{"formula": "Al5Mn4Ta6", "sg": "P42/mnm", "xc": "DFT-PBE", "net magnetization [Bohr magnetons per atom]": 0.44}
{"formula": "AlB2-type titanium diboride", "sg": "P6/mmm", "case": "+2.4% uniaxial strain along [1-100]", "xc": "PET-MAD-S 1.6 (machine-learned potential)", "remark": "without LO-TO splitting", "highest optical phonon frequency at Γ [cm⁻¹]": 802}
{"formula": "α-elemental magnesium", "xc": "EAM (force field)", "remark": "without LO-TO splitting", "highest optical phonon frequency at Γ [cm⁻¹]": 255, "experimental value": "highest zone-centre phonon 241 cm⁻¹ (hcp, 290 K, Γ3+ mode, from force-constant fit to measured phonon data)"}
{"formula": "bismuth selenide bromide", "sg": "Pnma", "xc": "r²SCAN+rVV10", "E_f [eV/atom]": -0.63}
{"formula": "Al2BP3", "sg": "P3m1", "case": "-2.4% biaxial strain in the (0001) plane", "xc": "PET-OMat-S (machine-learned potential)", "κl,avg (300 K) [W/mK]": 38.31, "300 K lattice thermal conductivity (LTC) transverse to the c axis [W/mK]": 39.84, "c-axis κ_lat at 300 K [W/mK]": 35.25, "Tr(κL)/3 at 300 K with zero isotopic mass variance [W/mK]": 38.51}
{"formula": "tetragonal potassium tetrahydridoborate", "xc": "DFT-PBE", "E_f [eV/atom]": -0.40, "experimental value": "KBH4 (Fm-3m): formation enthalpy -227.4 kJ/mol (298 K)"}
{"formula": "CrPS", "sg": "Pmn21", "xc": "r²SCAN+rVV10", "E_f [eV/atom]": -0.67}
{"formula": "Zn2GaSbO6", "sg": "R3", "xc": "DD-r²SCANH with spin-orbit coupling", "DD-r²SCANH Eg(min. direct) − Eg(fundamental) [eV]": 0.00}
{"formula": "Au3Y3Sb4", "sg": "I-43d", "case": "compare: elements", "xc": "DFT (LDA)", "LDA equilibrium volume [Å³/atom]": 22.93, "LDA formation energy [eV/atom]": -0.912, "experimental value": "volume 23.66 Å³/atom (diffraction)"}
{"formula": "NaTlSe2", "sg": "R-3m", "xc": "DFT-HSE06", "calculated Eg [eV]": 0.74}
{"formula": "D019 trititanium aluminide", "case": "at 3 GPa", "xc": "PET-OMAD-S (machine-learned potential)", "elastic modulus C44 [GPa]": 56.09, "Voigt-Reuss-Hill Poisson ratio ν_VRH": 0.333, "aggregate compressional wave velocity VP [km s⁻¹]": 6.258, "transverse elastic wave velocity in the polycrystal [km s⁻¹]": 3.134, "Debye characteristic temperature from elastic data [K]": 417.9, "experimental value": "Ti3Al (P63/mmc) at ambient pressure: C44 64.1 GPa (single crystal, rectangular parallelepiped resonance), Poisson's ratio 0.31 (polycrystal, 298 K), Debye temperature 495 K (polycrystal, calorimetric, specific heat)"}
{"formula": "strontium fluoride chloride", "sg": "Pnma", "xc": "DFT-r2SCAN", "E_f [eV/atom]": -3.57}
{"formula": "uranyl metaborate", "sg": "C2", "xc": "r²SCAN+rVV10", "net magnetization [Bohr magnetons per atom]": 0.00}
{"formula": "monoclinic yttrium orthoniobate", "xc": "DFT-r2SCAN", "cell volume per atom [Å³/atom]": 12.3, "experimental value": "volume 12.36 Å³/atom (diffraction)"}
{"formula": "lithium zinc vanadate", "sg": "R3", "xc": "DFT-r2SCAN", "net magnetization [Bohr magnetons per atom]": 0.00}
{"formula": "RbNbB2O6", "sg": "Cm", "xc": "DFT-r2SCAN", "D_calc [g/cc]": 3.43, "energy of cohesion [eV/atom]": 6.33}
{"formula": "LiCuO", "sg": "I4/mmm", "xc": "r²SCAN+rVV10", "D_calc [g/cc]": 4.32, "formation energy ΔEcp relative to the most competing phases [meV atom⁻¹]": 4, "energy of cohesion [eV/atom]": 4.17}
{"formula": "MnLa2SiO6", "sg": "R-3", "xc": "r²SCAN+U", "D_calc [g/cc]": 6.51, "formation energy ΔEcp relative to the most competing phases [meV atom⁻¹]": 78}
{"formula": "Ga2Li2TeSe3", "sg": "C2", "xc": "r²SCAN+rVV10", "cell volume per atom [Å³/atom]": 24.5}
{"formula": "Cu4Zn3Ge", "sg": "Im-3m", "xc": "DFT-r2SCAN", "D_calc [g/cc]": 8.50, "energy of cohesion [eV/atom]": 3.00, "DOS at EF [per eV per atom]": 0.215}
{"formula": "lutetium oxide iodide", "sg": "Pmmn", "xc": "r²SCAN+D4", "E_f [eV/atom]": -2.90}
{"formula": "Ba3AsBr3", "sg": "Pmmm", "xc": "r²SCAN+rVV10", "net magnetization [Bohr magnetons per atom]": 0.00}
{"formula": "AgBaP", "sg": "P63/mmc", "xc": "r²SCAN+rVV10", "formation energy ΔEcp relative to the most competing phases [meV atom⁻¹]": -62}
{"formula": "RuRbTeO6", "sg": "Imma", "case": "transition: Néel", "xc": "r²SCAN fit to orders", "MFA antiferromagnetic transition temperature T_N by energy-mapping analysis [K]": 459, "θCW (fit to energies of magnetic configurations) [K]": -565, "magnon band width W_mag (fit to spin configurations) [meV]": 74, "spin-wave velocity vsw from exchange constants fitted to different magnetic orders [km s⁻¹]": 38.9}
{"formula": "SnHfGeSiO8", "sg": "P2", "case": "2 + 2 superlattice", "xc": "PBE0@PBE", "calculated Eg [eV]": 5.01}
{"formula": "Bi3LaO4S2", "sg": "Pc", "xc": "at 0 K, r²SCAN", "largest linear electro-optic coefficient at constant strain [pm/V]": 19.45, "clamped n³r along the optimal direction [pm/V]": 398.7, "maximum clamped EO figure of merit n³r/εr (εr in the field direction) [pm/V]": 8.94}
{"formula": "Pb3(PO4)2", "sg": "C2", "xc": "r²SCAN+rVV10", "D_calc [g/cc]": 7.69, "formation energy ΔEcp relative to the most competing phases [meV atom⁻¹]": -16, "energy of cohesion [eV/atom]": 5.12, "experimental value": "Pb3(PO4)2 (low-temperature monoclinic, C2/c): density 7.43 g/cm³ (single crystal, X-ray density)"}
{"formula": "YLiS2", "sg": "R-3m", "case": "(11-20) surface plane, 3.9 Å film", "xc": "HSE06@PBE", "calculated Eg [eV]": 4.19}
{"formula": "Ru5Ir", "sg": "P-6m2", "xc": "DFT-PBEsol", "(ρλ)_c [10⁻¹⁶ Ω m²]": 4.959}
{"formula": "GaSb, doped with 10^20.03 cm⁻³ Zn, grown at 400 °C with anion share 0.85 and 10^−3 bar of hydrogen, annealed at 400 °C", "xc": "HSE (33% exact exchange) defect energies in mass action", "remark": "in holes, at the solubility limit", "base-10 logarithm of the doping limit per cm³": 20.28}
{"formula": "BaAu2", "sg": "P6/mmm", "case": "-1% biaxial strain in the (10-10) plane", "xc": "DFT-PBEsol", "cell volume per atom [Å³/atom]": 26.9, "experimental value": "unstrained BaAu2 (P6/mmm): volume 27.44 Å³/atom (diffraction)"}
{"formula": "AgP2", "sg": "P21/c", "xc": "DFT-HSE06", "calculated Eg [eV]": 1.17}